First-principles data

formula & symmetry & system & functional & calculated E$_{g}$ [eV] & experiment \\
\hline
MgZnO$_{4}$H$_{4}$ & P$\bar{3}$m1 & - & HSE06+D3 & 5.23 & - \\
As$_{8}$O$_{13}$ & R$\bar{3}$m & - & HSE06 & 5.06 & - \\
AlMoWCu & F$\bar{4}$3m & - & LDA & 0.00 & - \\
ZrSn(BO3)2 & R-3 & - & r²SCAN & 3.76 & - \\
LuPaSe4 & P2/c & - & r²SCAN+rVV10 & 1.39 & - \\
SnZr$_{2}$Si$_{3}$O$_{12}$ & I4$_{1}$/amd & - & r²SCAN & 3.60 & - \\
Re$_{2}$Mo$_{2}$SSe$_{7}$ & P3m1 & at 2 GPa & rev-vdW-DF2 & 0.00 & - \\
LaPd2As2 & I4/mmm & - & revPBE & 0.00 & band gap 0 eV (ThCr2Si2 type, collapsed tetragonal, a metal, no gap) \\
TlKTe$_{2}$ & I4/mcm & - & HSE06 & 0.61 & - \\
AuScO$_{2}$ & P6$_{3}$/mmc & - & HSE06 & 2.99 & - \\
AuCsF$_{3}$ & I4/mmm & - & HSE06 & 1.78 & - \\
monoclinic ZrLi$_{2}$O$_{3}$ & C2/c & - & HSE06 & 5.50 & smallest direct gap 5.5 eV (powder, UV-vis diffuse reflectance) \\
LiNiFe4O8 & R3m & - & r²SCAN+U & 0.59 & - \\
PbF$_{2}$ & Amm2 & - & G0W0 with spin-orbit coupling & 5.69 & PbF2 (cubic, Fm-3m): band gap 5.0 eV \\
AgCsTe & P6$_{3}$/mmc & - & HSE06 & 1.47 & - \\
SbSiTe3 & R-3 & - & G0W0 with spin-orbit coupling & 0.79 & band gap 0.6 eV (powder, optical absorption edge) \\
Tl2ZnF4 & I4/mmm & - & HSE06 & 4.91 & - \\
Ca3NSb & Pm-3m & +2.4% uniaxial strain along [001] & PBE & 0.33 & - \\
ThCuKTeS$_{2}$ & Cmcm & - & DD-r²SCANH with spin-orbit coupling & 2.64 & - \\
Ag$_{2}$Mg$_{2}$CaGe$_{3}$ & P$\bar{4}$m2 & - & r²SCAN & 0.00 & - \\
α-HfNI & - & - & rev-vdW-DF2 & 1.61 & - \\
GaY & Cmcm & - & PBE & 0.00 & - \\
TaNaF$_{6}$ & Fm$\bar{3}$m & - & PBE0 & 9.54 & - \\
Si$_{2}$Cl$_{3}$F & Cm & - & HSE06 & 2.82 & - \\